| crystal | symmetry | case | lab value | theory | remark | result |
|---|---|---|---|---|---|---|
| Hg₄CdAs₂I₄ | P2₁, monoclinic | - | - | r²SCAN, of the electrons alone, at long wavelengths | - | double refraction 0.065; n 2.657 |
| Li₃Ni₂SbO₆ | C2/m, monoclinic | - | - | r²SCAN+U | - | frequency of the highest phonon mode 675 cm^-1; highest LO phonon frequency at Γ 675 cm^-1; phonon band center 358 cm^-1; first-moment Debye temperature 687 K; max. phononic bandgap width 0 cm^-1; zero-point vibrational energy 66.6 meV per atom |
| Rh₄Ir | R3̄m, rhombohedral | - | - | HSE06 | - | calculated bandgap 0.00 eV |
| CaYNi₂Si₄ | Amm2, orthorhombic | - | - | r²SCAN | - | orbital-resolved DOS at EF for Ca 3d (eV⁻¹ per Ca atom) 0.25; orbital-resolved DOS at EF for Y 4d (eV⁻¹ per Y atom) 0.49; orbital-resolved DOS at EF for Ni 3d (eV⁻¹ per Ni atom) 0.32; orbital-resolved DOS at EF for Si 3p (eV⁻¹ per Si atom) 0.23 |
| CaIrGe₂ | Cmcm, orthorhombic | - | - | r²SCAN | - | maximum ρλ over the transport axes 25.0 ×10⁻¹⁶ Ω m² |
| Sc4In2O9 | P-3c1 | In vacancy, in the growth that favours it most | - | r²SCAN with HSE06 band edges | - | defect formation energy at the valence band maximum (q = +2) 3.52 eV; defect formation energy at the valence band maximum (q = +1) 4.61 eV; defect formation energy at the valence band maximum (q = 0) 5.83 eV; defect formation energy at the valence band maximum (q = -2) 8.35 eV; defect formation energy at the valence band maximum (q = -3) 10.18 eV |
| Ba₆PdS₅ | C2/m, monoclinic | - | - | r²SCAN+rVV10 | - | pressure coefficient of the band gap dE_g/dP -54.4 meV/GPa; calculated bandgap volume deformation potential αV 2.38 eV; calculated derivative of the smallest direct gap with respect to ln V 2.27 eV; hydrostatic bulk modulus 43.8 GPa |
| Co2PdPt5 | I4/mmm | +2.4% uniaxial strain along [001] | - | MS0 | - | electronic DOS in a window of about ±0.2 eV centered on the Fermi energy 1.462 states/eV per atom; spin polarisation in the vicinity of the Fermi level -55.29 %; highest spin magnetic moment among all atomic sites 2.272 Bohr magnetons |
| Ba₃PaV₂O₉ | Cm, monoclinic | - | - | r²SCAN+U | - | total spin magnetization with SOC 3.00 μB per formula unit |
| CuHg₂AlS₄ | I4̄2m, tetragonal | - | - | r²SCAN with the gap of HSE06, with independent particles | - | n_max at 1310 nm 2.79 |
| fluorite-type PtSn2 | Fm-3m | -1.2% biaxial strain in the (110) plane | - | PET-OMAD-S (machine-learned potential) | - | energy relative to the unstrained structure 1.692 meV per atom; ⟨σ∥⟩ (tension positive) -0.987 GPa |
| Na2Ca11Mg21Ga2O36 | P3m1 | (10-11) surface | - | r²SCAN | may be polar | γ_surf 1.90 J/m^2 |
| B2 ZrCo | Pm3̄m, cubic | - | - | r²SCAN | - | spin polarization of the current (negative for minority spin) 44 %; minimum plasma frequency over all directions 5.11 eV; maximum directional plasma frequency ωp,max 5.11 eV; ρ × λ 10.9 10⁻¹⁶ Ω m²; resistivity × electron MFP, best axis 10.9 10⁻¹⁶ Ω m²; ρλ figure of merit along the least favorable axis 10.9 10⁻¹⁶ Ω m² |
| Mg5Ga2 | C2/c | - | - | r²SCAN | - | Vzz(Ga) -3.47 ×10²¹ V/m²; EFG asymmetry parameter η at the Ga site 0.92; size of the Ga NMR quadrupolar coupling CQ 14.3 MHz; max. NQR freq. (Ga) 8.11 MHz |
| ZrTaPt₄ | C2/m, monoclinic | - | - | r²SCAN | - | stiffness coefficient c11 365 GPa; stiffness coefficient c12 169 GPa; stiffness coefficient c13 163 GPa; stiffness coefficient c22 287 GPa; stiffness coefficient c23 211 GPa; stiffness coefficient c33 305 GPa |
| Hf2SSe3 | Pmn21 | sheet, 3 layers | - | optB88-vdW | doubtful | surface electron affinity 5.21 eV |
| YNi2SbO6 | R3 | at 300 K | - | r²SCAN+U | - | lattice heat conductivity 9.0 W/(m·K); monoisotopic lattice thermal conductivity 9.0 W/(m·K); lattice thermal conductivity including grain-boundary scattering (100 nm grains) 5.0 W/(m·K); phonon thermal diffusivity 3.2 mm²/s; heat capacity at constant volume (Cv) 2.77 MJ/(m³ K); heat-capacity-weighted phonon–phonon linewidth in per cent of frequency 1.6 |
| PbZn₄Te₂Se₃ | Cm, monoclinic | - | - | r²SCAN | - | formation energy per atom -0.62 eV/atom |
| RbMgSbS₃ | P2₁/m, monoclinic | - | - | r²SCAN with spin–orbit coupling | - | magnitude of the valence-band spin splitting 0.00 meV; valence-band spin-splitting strength αv 0.00 eV Å; spin-orbit-induced spin splitting in the conduction band 0.00 meV; spin-splitting coefficient αCB 0.00 eV Å |
| R-3m Bi(01-12) on P21/c ZrO2(11-1) | - | - | - | r²SCAN+rVV10 | this method failed a lab check: work of separation | ideal work of separation 0.47 J/m^2 |
| BiGaCr₂S₆ | P2₁/m, monoclinic | evaluated at temperature T = 600 K | - | r²SCAN | - | median group velocity of heat-carrying phonons along the direction of lowest thermal conductivity 1.8 km/s; median τ of heat-carrying phonons along the direction of lowest κ 27 ps |
| a-O₀.₆₆₆₇Ge₀.₃₃₃₃ | - | hydrogen in an interstitial position, arithmetic mean over sites | - | HSE06 | this method missed its lab check; a learned potential made the glass | vertical trap level above the valence band edge for q = 0 → +1 1.58 eV; vertical trap depth below the conduction band edge for q = 0 → +1 3.60 eV; vertical trap level above the valence band edge for q = -1 → 0 2.20 eV; vertical trap depth below the conduction band edge for q = -1 → 0 3.04 eV |
| L12 Mn3Ge | Pm-3m | - | ordered moment 0.87 μB (powder, for Mn, saturation magnetisation per Mn) | r²SCAN | - | electronic DOS in a window of about ±0.2 eV centered on the Fermi energy 0.608 states/eV per atom; average band velocity magnitude at EF 2.879 10⁵ m/s; spin polarisation in the vicinity of the Fermi level -42.84 %; highest spin magnetic moment among all atomic sites 3.242 Bohr magnetons |
| EuZnGe | P6₃/mmc, hexagonal | (101̄3) surface | - | r²SCAN | - | γ_surf 1.04 J/m^2 |
| W₂NiP₃ | C2/m, monoclinic | (001) surface, terminated by half a plane of P over W | - | r²SCAN | - | vacuum work function 5.20 eV |
| CuTa₂S₄ | P3m1, trigonal | - | - | r²SCAN+rVV10 | - | dNN(Cu–S) 2.18 Å; dNN(Ta–S) 2.45 Å |
| InAlSeS₂ | Cmc2₁, orthorhombic | - | - | r²SCAN and r²SCAN+rVV10 | signs depend on the cell's orientation | r23 -2.40 pm/V; r33 -1.38 pm/V; r13 -1.27 pm/V; r42 -0.39 pm/V; r51 -0.01 pm/V |
| ScYN2 | P-3m1 | - | - | PBEsol0 | - | calculated bandgap 1.49 eV |
| LaPrCr2O8 | I-4m2 | - | - | HSE06 | 4f moments left out | largest magnitude of the magnetisation integrated over one Cr-centred atomic sphere 0.76 Bohr magnetons |
| Co₆SiGe₂ | P6̄2m, hexagonal | zinc incorporated on the germanium sublattice, 1 of 6 replaced | - | r²SCAN | - | substitution energy E_sub 0.16 eV |
| SrCd2As2 | P-3m1 | - | - | HSE06 with spin–orbit coupling | - | thermopower S (undoped, a direction, 600 K) -524 μV/K; thermopower S (undoped, a direction, 900 K) -389 μV/K; intrinsic c-axis thermopower at 600 K -257 μV/K; intrinsic c-axis thermopower at 900 K -18 μV/K |
| Pb₂Bi₂Se₅ | P3̄m1, trigonal | - | - | r²SCAN+rVV10 | - | bulk modulus B 40 GPa |